DFT-r2SCAN predicts that WMnB2 in Amm2 has a modulus of rigidity (G) of 199 GPa and a tensile modulus of 482 GPa.
DFT-r2SCAN predicts that Ta2Co6C in Fm-3m has a modulus of rigidity (G) of 109 GPa and a tensile modulus of 285 GPa.
DFT-r2SCAN gives IrZrP in Pnma a modulus of rigidity (G) of 110 GPa, a tensile modulus of 284 GPa, a negative ratio of transverse to axial strain of 0.30, a density ρ of 11.3 g/cc, a bulk modulus (K) of 232 GPa and a universal anisotropy factor A_U of 0.26.
r2SCAN+U gives Zn2NiIrO6 in P21/c a modulus of rigidity (G) of 74.7 GPa, a tensile modulus of 197 GPa, a negative ratio of transverse to axial strain of 0.32, a density ρ of 7.86 g/cc, a bulk modulus (K) of 178 GPa and a universal anisotropy factor A_U of 0.09.
DFT-r2SCAN gives PtLa3 in Pnma a modulus of rigidity (G) of 14.5 GPa, a tensile modulus of 38.7 GPa, a negative ratio of transverse to axial strain of 0.33, a density ρ of 7.88 g/cc, a bulk modulus (K) of 38.8 GPa and a universal anisotropy factor A_U of 0.98.
DFT-r2SCAN gives Ta5HfC4 in C2/m a modulus of rigidity (G) of 136 GPa and a tensile modulus of 348 GPa.
DFT-r2SCAN gives SnRh2Mg4Si in P-6m2 a modulus of rigidity (G) of 50.2 GPa, a tensile modulus of 128 GPa, a negative ratio of transverse to axial strain of 0.28, a density ρ of 5.18 g/cc, a bulk modulus (K) of 89.1 GPa and a universal anisotropy factor A_U of 0.33.
Experiment gives Re2N (P63/mmc) a bulk modulus of 401 GPa (powder, experimental bulk modulus from cited work). DFT-r2SCAN predicts that Re2N in P6_3/mmc has a modulus of rigidity (G) of 210 GPa, a tensile modulus of 540 GPa, a negative ratio of transverse to axial strain of 0.29, a density ρ of 18.7 g/cc, a bulk modulus (K) of 416 GPa and a universal anisotropy factor A_U of 0.09.
DFT-r2SCAN gives vaterite-type YBO3 in C2/c a modulus of rigidity (G) of 102 GPa and a tensile modulus of 257 GPa.
r2SCAN+U predicts that PdCuO2 in Fmmm has a modulus of rigidity (G) of 41 GPa and a tensile modulus of 113 GPa.
DFT-r2SCAN predicts that RhCrP in Pnma has a modulus of rigidity (G) of 91.5 GPa, a tensile modulus of 235 GPa, a negative ratio of transverse to axial strain of 0.28, a density ρ of 7.65 g/cc, a bulk modulus (K) of 180 GPa and a universal anisotropy factor A_U of 0.10.
DFT-r2SCAN predicts that SnGaO2 in R-3m has a modulus of rigidity (G) of 61.9 GPa, a tensile modulus of 163 GPa, a negative ratio of transverse to axial strain of 0.31, a density ρ of 6.90 g/cc, a bulk modulus (K) of 146 GPa and a universal anisotropy factor A_U of 2.0.
DFT-r2SCAN predicts that La2Co2Ge2N in C2/m has a modulus of rigidity (G) of 48 GPa and a tensile modulus of 124 GPa.
DFT-r2SCAN predicts that Zn2Cu3Y2 in C2/m has a modulus of rigidity (G) of 27.2 GPa, a tensile modulus of 73.6 GPa, a negative ratio of transverse to axial strain of 0.35, a density ρ of 6.74 g/cc, a bulk modulus (K) of 82.5 GPa and a universal anisotropy factor A_U of 0.70.
DFT-r2SCAN predicts that Ti6PtCd in Pm-3 has a modulus of rigidity (G) of 59 GPa and a tensile modulus of 153 GPa.
DFT-r2SCAN predicts that Al2Mo3Nb3 in R32 has a modulus of rigidity (G) of 92 GPa and a tensile modulus of 240 GPa.
Measurements on Ni2Hf3Si3 (Cmcm) find a density of 9.97 g/cm³ (orthorhombic, X-ray density, X-ray diffraction). DFT-r2SCAN predicts that Ni2Hf3Si3 in Cmcm has a modulus of rigidity (G) of 102 GPa, a tensile modulus of 257 GPa, a negative ratio of transverse to axial strain of 0.26, a density ρ of 10.2 g/cc, a bulk modulus (K) of 180 GPa and a universal anisotropy factor A_U of 0.32.
DFT-r2SCAN predicts that SnIn6Ba2 in P-3m1 has a modulus of rigidity (G) of 19.2 GPa, a tensile modulus of 49.3 GPa, a negative ratio of transverse to axial strain of 0.29, a density ρ of 6.61 g/cc, a bulk modulus (K) of 38.5 GPa and a universal anisotropy factor A_U of 0.10.
DFT-r2SCAN predicts that Y3GaS6 in Cmc21 has a modulus of rigidity (G) of 32.6 GPa, a tensile modulus of 84.5 GPa, a negative ratio of transverse to axial strain of 0.30, a density ρ of 3.83 g/cc, a bulk modulus (K) of 68.9 GPa and a universal anisotropy factor A_U of 0.46.
DFT-r2SCAN predicts that Li5AuO4 in C2/m has a modulus of rigidity (G) of 45.8 GPa, a tensile modulus of 117 GPa, a negative ratio of transverse to axial strain of 0.27, a density ρ of 4.85 g/cc, a bulk modulus (K) of 83.2 GPa and a universal anisotropy factor A_U of 1.6.
r2SCAN+U predicts that Ti13Mg5O30 in Cm has a modulus of rigidity (G) of 77.8 GPa, a tensile modulus of 204 GPa, a negative ratio of transverse to axial strain of 0.31, a density ρ of 3.69 g/cc, a bulk modulus (K) of 174 GPa and a universal anisotropy factor A_U of 0.28.
DFT-r2SCAN predicts that SnNi2Ca in R-3m has a modulus of rigidity (G) of 33.6 GPa, a tensile modulus of 86.9 GPa, a negative ratio of transverse to axial strain of 0.29, a density ρ of 5.79 g/cc, a bulk modulus (K) of 62.1 GPa and a universal anisotropy factor A_U of 2.3.
DFT-r2SCAN gives ZrCu2Bi2O4S2 in I4/mmm a modulus of rigidity (G) of 53.8 GPa, a tensile modulus of 141 GPa, a negative ratio of transverse to axial strain of 0.31, a density ρ of 7.94 g/cc, a bulk modulus (K) of 119 GPa and a universal anisotropy factor A_U of 0.69.
DFT-r2SCAN gives Ga4Ca3Sr2 in P2_1/c a modulus of rigidity (G) of 16.4 GPa, a tensile modulus of 41.5 GPa, a negative ratio of transverse to axial strain of 0.27, a density ρ of 3.51 g/cc, a bulk modulus (K) of 28.2 GPa and a universal anisotropy factor A_U of 1.9.
DFT-r2SCAN gives Pt2ZrIn in Fm-3m a modulus of rigidity (G) of 23.1 GPa, a tensile modulus of 66.3 GPa, a negative ratio of transverse to axial strain of 0.44, a density ρ of 13.7 g/cc, a bulk modulus (K) of 174 GPa and a universal anisotropy factor A_U of 4.9.
DFT-r2SCAN gives In8PdY2 in P4/mmm a modulus of rigidity (G) of 29.9 GPa, a tensile modulus of 78.0 GPa, a negative ratio of transverse to axial strain of 0.30, a density ρ of 7.63 g/cc, a bulk modulus (K) of 66.7 GPa and a universal anisotropy factor A_U of 0.08.
r2SCAN+rVV10 predicts that rocksalt ScAs has a modulus of rigidity (G) of 63 GPa and a tensile modulus of 154 GPa.
DFT-r2SCAN gives Be2Sc in P6/mmm a modulus of rigidity (G) of 77 GPa and a tensile modulus of 181 GPa.
DFT-r2SCAN predicts that SrHfV2O8 in C2/m has a modulus of rigidity (G) of 32.8 GPa, a tensile modulus of 82.8 GPa, a negative ratio of transverse to axial strain of 0.26, a density ρ of 4.48 g/cc, a bulk modulus (K) of 48.5 GPa and a universal anisotropy factor A_U of 1.4.
DFT-PBEsol gives SnRu3Sc4 in Im-3m a modulus of rigidity (G) of 63 GPa and a tensile modulus of 165 GPa.
DFT-r2SCAN gives SrSF in C2/m a modulus of rigidity (G) of 28.7 GPa, a tensile modulus of 72.5 GPa, a negative ratio of transverse to axial strain of 0.27, a density ρ of 3.92 g/cc, a bulk modulus (K) of 49.2 GPa and a universal anisotropy factor A_U of 0.83.
DFT-r2SCAN predicts that VPt6Sn in P4/mmm has a modulus of rigidity (G) of 77.3 GPa, a tensile modulus of 209 GPa, a negative ratio of transverse to axial strain of 0.35, a density ρ of 17.9 g/cc, a bulk modulus (K) of 234 GPa and a universal anisotropy factor A_U of 0.16.